Calculated properties

- stannite-type Cu₂MgSnS₄: r2SCAN+rVV10 V/N 20.3 Å³ per atom
- Y6PtCu5 (space group Cmmm): r2SCAN V/N 20.8 Å³ per atom
- ordered Hf₀.₅Zr₀.₅B₂ (space group P6/mmm), -1% (101̄0) biaxial strain: OFR2 V/N 9.9 Å³ per atom
- RuSiTe₄ (space group Pca2₁), SL with (m, n) = (2, 2): r2SCAN V/N 24.9 Å³ per atom
- MnPdNi2 (space group P4/mmm): r2SCAN-L V/N 12.6 Å³ per atom
- TaW₃Cu₂ (space group Cmmm): HSE06 V/N 15.0 Å³ per atom
- Sr2MnAu3Sb4 (space group P-4m2): r2SCAN+rVV10 V/N 25.4 Å³ per atom
- ordered Cs₀.₅Rb₀.₅GeF₃ (space group Pm): r2SCAN+D3(BJ)-ATM+SOC V/N 20.8 Å³ per atom
- WTe₂ (space group P6̄m2), -0.5% (0001) biaxial strain: r2SCAN+rVV10 V/N 26.2 Å³ per atom
- CaCrO₄ (space group Cmcm): r2SCAN V/N 15.2 Å³ per atom [measured: CaCrO4 (I41/amd): volume = 13.89 Å³/atom (diffraction)]
- Ba₂ThI₈ (space group C2/m): r2SCAN+rVV10 V/N 47.5 Å³ per atom
- V₃Rh₅ (space group Amm2): r2SCAN+rVV10 V/N 13.3 Å³ per atom